{"compound": "Cs2SnGeBr3Cl3", "space_group": "Pmmm", "system": "+3% (001) biaxial strain", "method": "hybrid DFT (HSE06)", "calculated smallest direct gap [eV]": 0.746}
{"compound": "CaMgZnP2", "space_group": "P3m1", "method": "hybrid DFT (HSE06)", "calculated band gap [eV]": 1.92}
{"compound": "CoPtNiAl3", "space_group": "P4mm", "method": "SevenNet-l3i5 (machine-learned potential)", "remark": "without LO-TO splitting", "top optical phonon [cm⁻¹]": 369}
{"compound": "TiTaRuAl", "space_group": "P4mm", "method": "PET-MAD-S 1.6 (machine-learned potential)", "bulk modulus [GPa]": 150}
{"compound": "CsIr2P2", "space_group": "I4/mmm", "method": "DFT (r2SCAN)", "energy of formation [eV per atom]": -0.77}
{"compound": "BaZnSb2", "space_group": "P4/nmm", "method": "r2SCAN+rVV10", "volume [Å³ per atom]": 29.8}
{"compound": "YPd2In", "space_group": "Fm-3m", "method": "linear response in r2SCAN", "electron-phonon coupling λ in r2SCAN": 0.61}
{"compound": "α-quartz SiO2", "space_group": "P3121", "system": "-2.4% biaxial strain in the (0001) plane", "method": "DFT (PBEsol)", "energy relative to the unstrained cell [meV/atom]": 4.642, "mean in-plane stress, positive in tension [GPa]": -2.064}
{"compound": "ε-FeSi", "system": "P = 4.5 GPa", "observed": "FeSi (cubic, P213) at ambient pressure: density = 6.1 g/cm³ (298 K); FeSi (fersilicite, P213) at ambient pressure: a = 4.48 Å", "method": "DFT (PBEsol)", "lattice constant a [Å]": 4.380, "density [g/cm³]": 6.636, "mean distance to the nearest neighbour [Å]": 2.250, "shortest distance from Fe to its first shell of neighbours [Å]": 2.250, "longest distance from Fe to its first shell of neighbours [Å]": 2.687, "change in volume [%]": -1.776}
{"compound": "Ni2SiO4", "space_group": "Fd-3m", "system": "Ge substituting for Si, 1 in 4", "method": "DFT (PBEsol)", "net spin moment of the cell [μB]": 16, "largest spin moment on one atom [μB]": 1.550}
{"compound": "Cu3TaPdTe4", "space_group": "P-43m", "system": "temperature: 300, bands: hse06, carriers: electrons, doping: 19", "method": "r2SCAN's bands fitted to HSE06's (with spin-orbit coupling)", "band gap of the bands used, in HSE06 with spin-orbit coupling [eV]": 1.45}
{"compound": "Ni8VS8", "space_group": "Fm-3m", "method": "DFT (r2SCAN)", "largest atomic moment [μB]": 1.48, "magnetisation [T]": 0.00, "size of the spin polarisation at Fermi level [%]": 43, "lead of parallel spins over the best other order [meV per magnetic atom]": 52}
{"compound": "2H-WSe2", "space_group": "P63/mmc", "observed": "band gap = 1.3 eV (2H, time-resolved ARPES)", "method": "HSE06@PBE", "calculated band gap [eV]": 1.26}
{"compound": "RuBeGe", "space_group": "P4/nmm", "method": "DFT (r2SCAN)", "energy of formation [eV per atom]": -0.18}
{"compound": "CeMoB4", "space_group": "Cmmm", "method": "DFT (r2SCAN)", "density [g/cm³]": 7.07, "cohesive energy [eV/atom]": 6.34, "states at Fermi level [per eV per atom]": 0.616}
{"compound": "NbVSi4", "space_group": "P6_422", "method": "DFT (r2SCAN)", "density [g/cm³]": 5.21, "energy above competing phases [meV/atom]": 35, "cohesive energy [eV/atom]": 5.43, "states at Fermi level [per eV per atom]": 0.46}
{"compound": "BaMg2Sb2", "space_group": "P-3m1", "method": "DFT (PBEsol)", "lowest optical phonon at the zone centre (negative if imaginary) [cm⁻¹]": 69.81, "mean lattice thermal conductivity at 300 K [W/(m K)]": 6.228, "lattice thermal conductivity across the c axis at 300 K [W/(m K)]": 6.403, "lattice thermal conductivity along the c axis at 300 K [W/(m K)]": 5.876, "mean lattice thermal conductivity at 300 K with a single isotope of each element [W/(m K)]": 6.345}
{"compound": "monoclinic LaVO4", "method": "hybrid DFT (HSE06)", "calculated least direct gap [eV]": 5.25}
{"compound": "La(OH)3·H2O", "space_group": "Cm", "method": "r2SCAN+rVV10", "net moment [μB per atom]": 0.00}
{"compound": "Ac2Te2ClF", "space_group": "P4/nmm", "method": "r2SCAN+rVV10", "density [g/cm³]": 7.52, "energy above competing phases [meV/atom]": 32, "cohesive energy [eV/atom]": 5.26}
{"compound": "Li11BiO8", "space_group": "C2/m", "method": "a learned potential, on a structure that the potential relaxed and DFT didn't", "volume by a learned potential, on a structure that it relaxed and DFT didn't [Å³ per atom]": 8.85, "formation energy by a learned potential, on a structure that it relaxed and DFT didn't [eV per atom]": -1.936, "energy above rivals by a learned potential, on a structure that it relaxed and DFT didn't [meV per atom]": 13}
{"compound": "BN", "space_group": "F-43m", "method": "PBE+D3(BJ)", "mean electron mass [electron masses]": 0.39}
{"compound": "GdOBr", "space_group": "P4/nmm", "method": "r2SCAN+rVV10", "volume [Å³ per atom]": 20.3}
{"compound": "ordered GaAs0.75P0.25", "space_group": "P-43m", "system": "gap: name G₀W₀ from r²SCAN gap 1.805 direct_gap 1.805, wavelength: 589", "observed": "GaAs0.75P0.25 (alloy): refractive index = 3.21 (polycrystal, at 2070 nm, 87 K, Se- or Te-doped, n~1e18 cm-3)", "method": "Independent particles on r2SCAN's bands", "photon energy at which absorption reaches 1 per μm [eV]": 1.85, "long-wave refractive index by independent particles": 3.14}